Calculated properties

rock-salt ScSb (Fm-3m), at 1.5 GPa
functional: PET-OMAD-S (machine-learned potential)
shear modulus (Hill average): 38.11 GPa
Young's modulus (Hill average): 98.11 GPa
elastic constant C11: 185.8 GPa
elastic constant C12: 22.42 GPa
elastic constant C44: 21.58 GPa
Poisson's ratio (Hill average): 0.287

CaHfAg7Hg3 (Pm)
functional: MACE-MPA-0 (machine-learned potential)
shear modulus (Hill average): 17.06 GPa
Young's modulus (Hill average): 46.44 GPa

rhombohedral TiTaVC2 (R3m)
functional: PET-OMat-S (machine-learned potential)
remark: doubtful: the cell is unstable against strain in DFT
shear modulus (Hill average): 107.5 GPa
Young's modulus (Hill average): 273.6 GPa
elastic constant C11: 396.9 GPa
elastic constant C12: 91.70 GPa
elastic constant C13: 109.3 GPa
elastic constant C33: 385.5 GPa

Heusler LiNi2Ge (Fm-3m)
functional: PET-OMat-S (machine-learned potential)
shear modulus (Hill average): 36.04 GPa
Young's modulus (Hill average): 99.03 GPa
elastic constant C11: 137.2 GPa
elastic constant C12: 127.9 GPa
elastic constant C44: 98.92 GPa
Poisson's ratio (Hill average): 0.374

galena (PbS) (Fm-3m)
functional: LDA
shear modulus (Hill average): 33.98 GPa
Young's modulus (Hill average): 86.76 GPa
elastic constant C11: 159.5 GPa
elastic constant C12: 17.43 GPa
elastic constant C44: 19.71 GPa
highest zone-centre vibration of the computed cell: 128.8 cm⁻¹
lab value: shear modulus 34.3 GPa (isotropic-solid value), Young's modulus 84 GPa (cubic, polycrystal, 293 K, isotropic average from single-crystal data), C11 127 GPa (galena, single crystal, 298 K), C12 29.8 GPa (galena, single crystal, 298 K), C44 23 GPa (300 K)

BaAlGeH (P3m1), +0.8% uniaxial strain along [0001]
functional: PBEsol
shear modulus (Hill average): 39.35 GPa
Young's modulus (Hill average): 93.59 GPa
elastic constant C11: 128.2 GPa
elastic constant C12: 30.03 GPa
elastic constant C13: 24.80 GPa

tetragonal Ti2HfC3 (I4/mmm)
functional: PET-OMAD-S (machine-learned potential)
shear modulus (Hill average): 163.2 GPa
Young's modulus (Hill average): 399.9 GPa
elastic constant C11: 452.5 GPa
elastic constant C12: 169.7 GPa
elastic constant C13: 101.2 GPa
elastic constant C33: 532.7 GPa

tetragonal InB2P3 (I-4m2)
functional: PBEsol
shear modulus (Hill average): 71.90 GPa
Young's modulus (Hill average): 179.7 GPa
elastic constant C11: 216.0 GPa
elastic constant C12: 55.87 GPa
elastic constant C13: 74.65 GPa
elastic constant C33: 239.5 GPa

rhombohedral Y2InGaO6 (R3)
functional: MACE-MPA-0+D3(BJ) (machine-learned potential)
shear modulus (Hill average): 59.70 GPa
Young's modulus (Hill average): 158.7 GPa
highest zone-centre vibration of the computed cell: 597.6 cm⁻¹
energy of mixing from YInO3 and YGaO3 in the R32 structure: -1.322 meV/atom
Poisson's ratio (Hill average): 0.329
longitudinal speed of sound in a polycrystal: 6.331 km/s

rock-salt PbTe (Fm-3m)
functional: LDA
shear modulus (Hill average): 29.20 GPa
Young's modulus (Hill average): 73.08 GPa
elastic constant C11: 137.5 GPa
elastic constant C12: 4.72 GPa
elastic constant C44: 15.61 GPa
Poisson's ratio (Hill average): 0.251
lab value: shear modulus 22 GPa (cubic, 293 K, polycrystal average from single-crystal data), Young's modulus 56 GPa (cubic, polycrystal, 293 K, isotropic average from single-crystal data), C11 108 GPa (303.2 K, measured by Houston et al.), C12 7.64 GPa (single crystal, 303.2 K), C44 13.4 GPa (at 303 K), Poisson's ratio 0.28 (300 K, ultrasonic pulse-echo)

w-BN (P63mc)
functional: PBEsol
shear modulus (Hill average): 389.5 GPa
Young's modulus (Hill average): 875.0 GPa
elastic constant C11: 951.1 GPa
elastic constant C12: 139.9 GPa
elastic constant C13: 62.18 GPa
lab value: BN (cubic, F-43m): shear modulus 405 GPa (polycrystal, 298 K, binderless sintered, grain size 2-12 um); BN (hexagonal, P63/mmc): Young's modulus 84 GPa (ceramic)

tetragonal LaSn2Pb (P4/mmm)
functional: PET-OMAD-S (machine-learned potential)
shear modulus (Hill average): 15.05 GPa
Young's modulus (Hill average): 41.27 GPa
highest zone-centre vibration of the computed cell: 129.9 cm⁻¹
energy of mixing from LaPb3 and LaSn3 in the Pm-3m structure: 0.666 meV/atom
Poisson's ratio (Hill average): 0.371
longitudinal speed of sound in a polycrystal: 2.895 km/s